First-principles data

Formula, Symmetry, System, measured, Theory, Atomic volume [Å3/atom]
rhombohedral Sc3YO6, "R-3, No. 148", -, -, GGA-PBEsol, 12.5
rhombohedral RbAgF6, "R-3m, No. 166", at 1.5 GPa, -, vdW-DF-cx, 15.6
rhombohedral TiSn3S8, "R-3m, No. 166", +1% biaxial strain in the (11-20) plane, -, MACE-MPA-0 (machine-learned potential), 23.2
γ-GaSe, "R3m, No. 160", -2% uniaxial strain along [1-100], unstrained GaSe (P63/mmc): volume = 24.13 Å³/atom (diffraction), SevenNet-l3i5+D3(BJ) (machine-learned potential), 24.3
triclinic PdTe2Se, "P-1, No. 2", -, -, r2SCAN+rVV10, 27.6
Rb4TlBr5, I4, -, -, r²SCAN, 40.6
tetragonal Li2CoSnS4, "I-42m, No. 121", -, "Li2CoSnS4 (Pc): volume = 21.15 Å³/atom (296 K, diffraction)", r²SCAN, 20.9
Ag6PO5Br, F-43m, -, -, r²SCAN, 16.4
orthorhombic CrRh4Al3, "Pmmm, No. 47", -, -, r²SCAN, 13.4
trigonal CsPaV2O8, "P-3m1, No. 164", -, -, r²SCAN, 20.5
orthorhombic NaBiHf2O6, "Imm2, No. 44", -, -, HISS+SOC, 13.1
beta-Si3N4, -, -, "volume = 10.40 Å³/atom (295 K, diffraction)", r²SCAN, 10.4
orthorhombic Ni5Ga6, "Immm, No. 71", -, -, r²SCAN, 12.6
rhombohedral NbSn2S6, "R-3, No. 148", -, -, rVV10, 23.1
trigonal KCdAu3(CN)6, "P312, No. 149", -, "volume = 19.37 Å³/atom (100 K, diffraction)", r²SCAN, 19.7
A15 Mo3Ge, -, at 3 GPa, -, MACE-MPA-0 (machine-learned potential), 15.2
cubic perovskite BaMoO3, Pm-3m, -0.5% uniaxial strain along [001], -, HSE, 12.9
orthorhombic Li13Ti15C135, "Cmmm, No. 65", -, -, r²SCAN, 9.3
cubic ordered LiMg0.5Zn0.5, "Fm-3m, No. 225", -, -, HSE12s, 17.3
trigonal Ac2PH2Br, "P-3m1, No. 164", -, -, r²SCAN, 22.5
ZnSe, P6422, -, ZnSe (F-43m): volume = 22.76 Å³/atom (diffraction), GGA-PBEsol, 20.1
YMg3Ag, P21/m, -, -, r²SCAN, 23.4
rhombohedral NbW2Se4S2, "R3m, No. 160", -, -, r2SCAN+rVV10, 20.3
Ni4GaAl3, R3, -, -, r²SCAN, 12.0